Calculated properties

Compound & Space group & System & Method & Remark & Result & experimental value \\
\hline
Sr2Ca2Bi2S & I4/mmm & -4.5% uniaxial strain along [001] & r2SCAN & - & lowest optical phonon frequency at Γ (imaginary shown as negative) 36.51 cm⁻¹ & - \\
TaCo$_3$B$_2$ & No. 74 & - & r2SCAN & - & formation enthalpy -0.38 eV/atom & - \\
Pd$_5$Cu$_4$ & No. 139 & - & r2SCAN & - & highest phonon energy ħω_max 30 meV & - \\
Ge3Si & Pmma & +3% biaxial strain in the (010) plane & vdW-DF3-opt2 & - & mean atomic volume 23.3 Å³/atom & - \\
LiCa$_3$OsO$_6$ & No. 167 & - & r2SCAN & - & net spin moment 0.00 μB per atom & - \\
Li$_2$PdO$_2$ & No. 71 & $\mathrm{Pd_{i}}$ defect, under the most favorable growth conditions for the defect & r²SCAN with HSE06 band edges & - & ΔE$_f$(q = 0) with the Fermi energy at the VBM 4.18 eV; ΔE$_f$(q = -1) with the Fermi energy at the VBM 6.51 eV; ΔE$_f$(q = -2) with the Fermi energy at the VBM 9.32 eV & - \\
melt-quenched amorphous O$_{0.6667}$Hf$_{0.3333}$ & - & $\mathrm{Al_{i}}$ defect, mean value for the sites sampled & HSE06 & this method failed its lab check; a learned potential made the glass & trap level E$_t$ − E$_v$ (3+/2+) 4.49 eV; trap depth E$_c$ − E$_t$ (3+/2+) 1.12 eV; trap level E$_t$ − E$_v$ (2+/+) 4.08 eV; trap depth E$_c$ − E$_t$ (2+/+) 1.54 eV; trap level E$_t$ − E$_v$ (3+/+) 4.29 eV; trap depth E$_c$ − E$_t$ (3+/+) 1.33 eV & - \\
Co$_2$As(010) slab & No. 38 & outermost layer Co, subsurface As & r2SCAN & - & outward relaxation of surface Co atoms relative to the slab center -0.20 Å & - \\
Cs$_2$P$_2$Se$_6$ & No. 71 & - & HSE06 & - & theoretical bandgap energy 1.81 eV & - \\
KAg3ZrS4 & P-43m & - & r²SCAN+rVV10 shifted to the HSE06 gap & - & long-wavelength index of refraction 2.20; ε$_∞$ 4.84; real refractive index (589 nm) 2.32; direct absorption onset at α = 1 μm⁻¹ 3.11 eV; theoretical absorption onset energy minus bandgap 0.68 eV; direct absorption onset at α = 10 μm⁻¹ 4.00 eV & - \\
VPdSb & No. 216 & at 2.5 GPa & WC & - & density of states N(E) averaged over approximately E$_F$ ± 0.2 eV 1.201 states/eV per atom; mean Fermi velocity ⟨v$_F$⟩ 1.305 10⁵ m/s; spin polarisation near the Fermi level 97.06 %; highest spin moment of any atom 1.842 Bohr magnetons & - \\
BaLaCuTeSeS & No. 62 & - & r²SCAN+SOC & - & valence-band spin splitting 0.00 meV; valence-band linear Rashba/Dresselhaus spin-splitting coefficient 0.00 eV Å; spin-orbit-induced spin splitting in the conduction band 0.00 meV; spin-splitting coefficient α for conduction electrons 0.00 eV Å & - \\
BaInSn$_6$ & No. 38 & - & r2SCAN & - & electronic density of states N(E$_F$) with SO coupling 0.43 per eV per atom & - \\
Sn$_4$SbTe$_7$ & No. 164 & - & r²SCAN+rVV10, from the optical spectrum & - & Drude plasma energy ħω_p 2.57 eV & - \\
InAlSTe & No. 6 & +1% (001) biaxial strain, out-of-plane dimension fixed & PBEsol & - & E$_{strain}$ 0.882 meV atom⁻¹; mean in-plane stress σ$_∥$ (positive = tensile) 0.547 GPa & - \\
Mg6NiPt5 & Cmmm & - & r2SCAN & - & shear modulus G 62.4 GPa; E 161 GPa; lateral contraction ratio ν 0.29; D$_{calc}$ 10.7 g/cm^3; bulk modulus B 130 GPa; universal anisotropy index (5G_V/G$_R$ + K$_V$/K$_R$ − 6) 1.0 & - \\
SnS2 & Fd-3m & Nb on Sn's site, in the growth that favours it most & r²SCAN with HSE06 band edges & further charges may be stable & midgap formation energy 0.70 eV & - \\
Ag$_3$BiSe$_4$ & No. 12 & - & HSE06 & - & mean atomic volume 23.6 Å³/atom & - \\
romarchite (SnO) & - & $\mathrm{F_{O}}$–$\mathrm{Y_{Sn}}$ & HSE06 & F_O–Y_Sn(+2) has rearranged away from the named sites & metastable trap level E$_t$ − E$_v$ (2+/+) 0.41 eV & - \\
Na6TeO6 & R-3 & - & r2SCAN & - & theoretical smallest direct gap 2.74 eV; theoretical band gap with SOC 2.61 eV & - \\
Ti$_2$TaP$_2$ & No. 127 & - & r2SCAN & - & electronic density of states N(E$_F$) with SO coupling 0.53 per eV per atom; spin-orbit-corrected cohesive energy E$_{coh}$ 5.79 eV/atom & - \\
CsSnF3 & Pnma & - & r2SCAN & - & Cs-projected mean phonon frequency 60 cm⁻¹; Sn-projected mean phonon frequency 124 cm⁻¹; F-projected mean phonon frequency 219 cm⁻¹ & - \\
monoclinic TiZrP2O & C2/m & - & HSE06 & - & theoretical bandgap energy 0.00 eV & - \\
PuNi$_3$ & No. 166 & - & PBEsol & - & mean atomic volume 13.6 Å³/atom & volume 14.64 Å³/atom (diffraction) \\
Pm-3m Ni$_3$Si (111)/P6/mmm ScB$_2$ (0001) junction & - & - & r²SCAN+rVV10 & - & separation work 4.71 J/m^2; d$_{min}$ (film–substrate) 1.97 Å; contact potential difference -0.42 eV & - \\
amorphous Y2O3 & - & interstitial Ni & HSE06 & this method failed its lab check; a learned potential made the glass & σ[ε(+3/+2)] over sites, level referenced to the VBM 0.27 eV; σ[ε(+2/+1)] over sites, level referenced to the VBM 0.35 eV; σ[ε(+1/0)] over sites, level referenced to the VBM 0.14 eV & - \\
AuCrSe$_4$ & No. 10 & for T = 300 K & r2SCAN & - & κ$_{lat}$ (a axis) 5.2 W/(m K); κ$_L$ along b 23 W/(m K); c-axis phonon thermal conductivity k$_{ph}$ 6.8 W/(m K) & - \\
La3Pt2Si2N3 & I4/mmm & - & r2SCAN & - & interband part of Im ε(ω) at a photon energy of 3 eV 6.4; interband part of Im ε(ω) at a photon energy of 5 eV 6.4 & - \\
Na$_2$Mn$_2$(C$_2$O$_4$)(SO$_3$)$_2$·2H$_2$O & No. 15 & - & HSE06 & - & theoretical smallest direct gap 3.73 eV & - \\
RbKPdAs & No. 40 & - & HSE06 & - & theoretical bandgap energy 0.00 eV & - \\
KHgScCl$_6$ & No. 163 & - & r²SCAN+rVV10 shifted to the HSE06 gap & - & ordinary refractive index at 589 nm 1.85; index of refraction along c at a wavelength of 589 nm 1.80 & - \\
NaBaP & No. 216 & - & LDA & - & bulk modulus B$_0$ 34 GPa & - \\